Computed values

| Compound | Space group | System | Theory | Remark | Result | experiment |
|---|---|---|---|---|---|---|
| ordered SnSe0.75Te0.25 | Cmmm, #65 | (010) biaxial strain, ε = -1.2% | mBEEF | - | energy relative to the unstrained cell 3.768 meV/atom; mean in-plane stress, positive in tension -1.639 GPa | - |
| LuHfPd2 intermetallic | Pm, #6 | - | r2SCAN | - | volume 19.5 Å³ per atom | - |
| α-quartz SiO2 | - | applied [1-100]–[0001] shear of +6.75% | r2SCAN | - | lowest optical phonon at the zone centre (negative if imaginary) 120.2 cm⁻¹ | - |
| AgMgS2O8 | P21/c, #14 | - | r2SCAN | - | gap slope with pressure 13.2 meV/GPa; theoretical gap slope with log volume -0.76 eV; theoretical least direct gap slope with log volume -0.84 eV; log moment slope with log volume -0.17; hydrostatic bulk modulus 57.7 GPa | - |
| FePt6Ga intermetallic | P4/mmm, #123 | - | r2SCAN | - | mean Bader basin volume (Fe) 9.4 Å³; mean Bader basin volume (Pt) 16.4 Å³; mean Bader basin volume (Ga) 10.3 Å³ | - |
| Magnéli phase W10O29 | - | - | B3LYP | - | volume 14.0 Å³ per atom | volume = 13.67 Å³/atom (diffraction) |
| bismuth gallium sulfide BiGa2S4 | P4/nnc, #126 | (110) facet, outermost layer half a layer of Bi, subsurface S, from the bulk band edges | HSE06 | - | surface electron affinity 2.62 eV | - |
| Ca2RbIO6 | Pnnm, #58 | - | r2SCAN | - | volume 15.0 Å³ per atom | - |
| ScAu8Ga2 | C2/m | - | r2SCAN | - | states at the Fermi level 0.19 per eV per atom | - |
| Zr0.39Te0.61O2 glass | - | - | r2SCAN+rVV10 | a learned potential made the glass | density 5.25 g/cm³ | - |
| Sc4NiPd3 | P4/mmm | - | r2SCAN | - | electrons per atom (filled shells, Sc 3d) 1.8; band centre from the Fermi level (filled shells, Sc 3d) -2.38 eV; electrons per atom (filled shells, Ni 3d) 8.9; band centre from the Fermi level (filled shells, Ni 3d) -2.08 eV; electrons per atom (filled shells, Pd 4d) 9.3; band centre from the Fermi level (filled shells, Pd 4d) -3.72 eV | - |
| La3Zn7Ga4 intermetallic | C2/m, #12 | - | r2SCAN | - | nearest neighbours (Zn–Ga) 2.56 Å; nearest neighbours (Zn–Zn) 2.57 Å; nearest neighbours (La–Zn) 3.13 Å | - |